r²SCAN predicts that CaTaO2N (calcium tantalum oxynitride) (space group Cc, No. 9) has a magnetic moment per atom of 0.00 Bohr magnetons per atom.
GGA-PBE predicts that Na4CO4 (space group I-42m) has a calculated smallest direct band-gap energy E_g,dir of 2.47 eV.
r²SCAN gives LiPbTb3Te3 (space group Pm-3m) (remark: 4f levels left out) a calculated band gap of 0.00 eV.
r²SCAN predicts that zinc-blende CdSe (space group F-43m) has an atomic volume of 28.8 Å³ per atom. In the lab, CdSe (P63mc) shows a volume of 28.05 Å³/atom (diffraction).